Simulation summary

U2Pd2Sn (P4/mbm) by r²SCAN → maximum integrated spin magnetization within an atomic sphere 2.35 Bohr magnetons, energy difference E_non-AM − E_AM between the most stable non-altermagnetic and altermagnetic orders -37 meV per magnetic atom; vs experiment: ordered moment = 1.89 μB (for U)
HfCr3Pt12 (P4/mmm) by r²SCAN → asymmetry parameter of the electric field gradient at Hf 0.00
Mg4Ir7Sb6 (Im-3m) by r²SCAN → mean Mg Bader volume 6.0 Å³, mean Ir Bader volume 22.6 Å³, mean Sb Bader volume 21.3 Å³
Mn4GaAl (Cmmm) by PBEsol+DMFT → largest lasting magnetic moment of any d shell in the paramagnetic regime 0.445 Bohr magnetons, largest instantaneous d-shell magnetic moment 2.040 Bohr magnetons, quasiparticle mass enhancement 1.548